First-principles data

With HSE06, we obtain for LiCu4Br5 (space group Imm2) a calculated bandgap of 2.55 eV. Calculations on SrAl2ZrO6 (space group I-42m) with PBE+U yield a calculated bandgap of 2.86 eV. Calculations on RaAlGeH (space group P3m1) with r²SCANh yield a calculated bandgap of 1.37 eV. With HSE06, we obtain for perovskite-type rubidium niobate (space group Amm2) a calculated bandgap of 3.60 eV. With HSE06, we obtain for Pb3I2Cl4 (space group P-3m1) a calculated bandgap of 3.33 eV. Calculations on Bi3O2S2I (space group I4mm) with r²SCAN+rVV10 yield a calculated bandgap of 1.12 eV. Calculations on ordered In0.5Al0.5N (space group I-42d) with HSE06 yield a calculated bandgap of 2.58 eV. Experimentally, In0.5Al0.5N (alloy, wurtzite, P63mc) has an optical gap of 2.56 eV (film, sputtered on sapphire, degenerate n-type 10^20-10^21 cm-3, Burstein-Moss shifted). Calculations on molybdenum sulfide selenide (space group P63mc) with HSE06+D3 yield a calculated bandgap of 1.18 eV. In experiments on MoSeS (P3m1), the band gap is 1.96 eV (film, 1 layer, 13 K, scanning tunnelling spectroscopy). Calculations on CaAl2P2 (space group P63/mmc) (start: r²SCAN) with GW (G0W0 from r²SCAN) yield a calculated bandgap of 1.23 eV. With r²SCAN+U, we obtain for Li3CoF5 (space group P21/c) a calculated bandgap of 3.98 eV. Calculations on K2NaGaAs2 (space group Ibam) with DD-r²SCANH with spin-orbit coupling yield a calculated bandgap of 2.00 eV. Calculations on ordered Sc0.5In0.5N (space group P4/mmm) with GW (G0W0 from LDA) yield a calculated bandgap of 1.34 eV.